DFT results

Compound & Space group & Case & experiment & Method & Remark & Result \\
\hline
orthorhombic yttrium platinum selenide (Y$_2$PtSe) & No. 63 & - & - & r²SCAN & - & Y 4d electron count per atom (filled states) 2.0; occupied Y 4d band center relative to the Fermi level -3.05 eV; Pt 5d electron count per atom (filled states) 9.0; occupied Pt 5d band center relative to the Fermi level -3.45 eV; Se 4p electron count per atom (filled states) 4.7; occupied Se 4p band center relative to the Fermi level -4.73 eV \\
Cu$_{75}$Y$_{25}$ metallic glass & - & - & - & r²SCAN & a learned potential made the glass & Kubo–Greenwood ρ$_{dc}$ at 300 K 115 μΩ·cm \\
hexagonal ordered ZrBr$_{0.5}$Cl$_{1.5}$ & No. 187 & - & - & r2SCAN+rVV10 & - & energy above the ground-state hull 8 meV per atom; E$_{coh}$ per atom 4.80 eV per atom; calculated density 4.57 g/cm³ \\
triclinic C$_{32}$H$_{28}$N$_{10}$O$_4$S$_2$ & No. 2 & - & - & r2SCAN+rVV10 & - & calculated smallest valence-to-conduction band separation at the same k-point 2.06 eV \\
C4H2ClF6N3O & P-1 & - & - & r2SCAN+rVV10 & - & principal EFG component V$_{zz}$ at the O site 20.8 ×10²¹ V/m²; η$_Q$(O) 0.68; unsigned quadrupole coupling constant (QCC) of O 12.9 MHz; frequency of the uppermost O NQR line 3.60 MHz; principal EFG component V$_{zz}$ at the Cl site 35.0 ×10²¹ V/m²; η$_Q$(Cl) 0.12 \\
rhombohedral ordered AlAs$_{0.2}$Sb$_{0.8}$ & No. 160 & - & - & r²SCAN & - & formation energy from the elements -0.32 eV per atom \\
tetragonal intermetallic CuInAl & No. 129 & - & - & r²SCAN & - & unscreened Drude ħω_p 7.67 eV; smallest eigenvalue of the unscreened plasma frequency tensor 7.17 eV; energy of the lowest-lying plasmon 13.32 eV; percentage of solar radiation absorbed by an opaque slab 27 %; visible light transmittance of a 10 nm film 14 %; hyperbolic bandwidth 0.00 eV \\
monoclinic barium copper niobate (Ba$_3$CuNb$_2$O$_9$) & No. 12 & - & - & r2SCAN and HSE06 & - & wavenumber of the most intense infrared band 200 cm⁻¹; integrated IR intensity (strongest peak) 3604 km/mol; total infrared intensity 20214 km/mol; highest polar LO phonon frequency 789 cm⁻¹ \\
orthorhombic rubidium yttrium copper sulfide (RbY$_2$Cu$_3$S$_5$) & No. 63 & - & - & r²SCAN & - & valence-band separation E$_{v1}$ − E$_{v2}$ 0.00 eV \\
rhombohedral ordered In$_{0.5}$Al$_{0.5}$Te & No. 166 & - & - & TM & - & mean atomic volume 27.3 Å³ per atom \\
tetragonal iron indium oxide (FeInO$_4$) & No. 109 & - & - & HSE12s & - & calculated min. direct gap 0.725 eV; maximum local spin moment 3.381 Bohr magnetons \\
O3-NaVS2 & R-3m & - & - & HSE06 & - & calculated bandgap 1.37 eV \\
a-Si$_{0.57}$Mg$_{0.43}$O$_{0.54}$N$_{0.69}$ & - & - & - & r2SCAN+rVV10 & a learned potential made the glass & mass density (ρ) 2.855 g/cm³; Young's modulus E 154.905 GPa; average number of nearest neighbors per cation 4.268; mean bond distance 1.885 Å; ΔE$_f$ -1.903 eV per atom \\
SnPb5Se6 & P-31m & - & - & PET-OMat-S (machine-learned potential) & - & lowest optical phonon frequency at Γ (imaginary shown as negative) -51.65 cm⁻¹ \\
Ba2SbF7 & P21/c & - & - & r2SCAN+rVV10 & - & magnetization M 0.00 μB/atom \\
tetragonal barium dioxide & - & - & volume 16.52 Å³/atom (diffraction) & r2SCAN+rVV10 & - & mean atomic volume 16.3 Å³ per atom \\
C14H26Cl8Cu2N4O2 & P-1 & - & - & r2SCAN+rVV10 & - & energy above the ground-state hull 141 meV per atom; E$_{coh}$ per atom 4.19 eV per atom; calculated density 1.89 g/cm³ \\
rhombohedral intermetallic BaPdHgIn & No. 160 & - & - & PET-MAD-S 1.6 (machine-learned potential) & - & mean atomic volume 28.9 Å³ per atom \\
monoclinic scandium rhodium oxide (ScRh$_3$O$_6$) & No. 7 & no spin & - & r²SCAN & - & formation energy from the elements -1.61 eV per atom \\
triclinic strontium metagermanate (SrGeO$_3$) & No. 2 & Ge$_\text{i}$ defect & - & r2SCAN with HSE06 band edges & further charges may be stable & 300 K emission peak width (FWHM) for capture of a CBM electron by the +4 charge state 0.76 eV \\
tetragonal gallium tin germanide (GaSn$_2$Ge) & No. 122 & - & - & r²SCAN & - & ε$_2$ at 3 eV excluding the intraband (Drude) term 13; ε$_2$ at 5 eV excluding the intraband (Drude) term 8.8 \\
orthorhombic cesium cobalt oxide (Cs$_3$CoO$_2$) & No. 62 & - & - & r2SCAN+rVV10 & - & nearest-neighbour bond length d(Co–O) 1.75 Å; nearest-neighbour bond length d(Cs–O) 2.89 Å \\
cubic BaZrO$_3$(100) on top of cubic GeTe(100) & - & - & - & r2SCAN+rVV10 & - & work of separation 0.60 J/m^2; minimum interfacial distance 3.17 Å; interface dipole 0.40 eV \\
amorphous In$_2$O$_3$/ZnO-doped SnO$_2$ (10.5 mol% In$_2$O$_3$ and 9.9 mol% ZnO) & - & - & - & r2SCAN with HSE06's shift & a learned potential made the glass & refractive index n at λ = 633 nm 2.080 \\
tetragonal intermetallic TiV$_4$Mn$_5$ & No. 123 & - & - & r²SCAN & - & elastic shear modulus 84.9 GPa; elastic modulus 182 GPa; ν 0.07; calculated density 6.64 g/cm³; bulk modulus 69.8 GPa; elastic anisotropy (universal index) 0.10 \\
HgCdO2 & C2/m & - & - & r²SCAN & - & elastic constant C$_{11}$ 113 GPa; elastic constant C$_{12}$ 55.1 GPa; elastic constant C$_{13}$ 85.0 GPa; elastic constant C$_{22}$ 103 GPa; elastic constant C$_{23}$ 71.6 GPa; elastic constant C$_{33}$ 266 GPa \\
monoclinic Pu$_2$Na$_3$SbSe$_6$ & No. 12 & - & - & r2SCAN+rVV10 & - & energy above the ground-state hull 8 meV per atom; E$_{coh}$ per atom 3.90 eV per atom; calculated density 6.11 g/cm³; SOC-corrected formation energy -1.400 eV per atom \\
PtCuAl3 & P21/m & - & - & r²SCAN & - & formation energy from the elements -0.59 eV per atom \\
bcc elemental iron(110) surface & - & Fe-terminated, with Fe beneath & - & r²SCAN & - & outward relaxation of surface Fe atoms relative to the slab center -0.04 Å \\
orthorhombic Al$_2$NiIr$_2$Zr$_3$Mg & No. 38 & - & - & LDA & - & formation energy from the elements -0.73 eV per atom \\
orthorhombic intermetallic ScMg$_2$Zn & No. 63 & - & - & r²SCAN & - & mean Bader effective charge Q$_B$ of Sc 1.24 e; mean Bader effective charge Q$_B$ of Zn -2.92 e \\
trigonal molybdenum mononitride (MoN) & No. 156 & - & - & r2SCAN-L & - & density of states within about 0.4 eV of the Fermi energy 0.587 states/eV per atom \\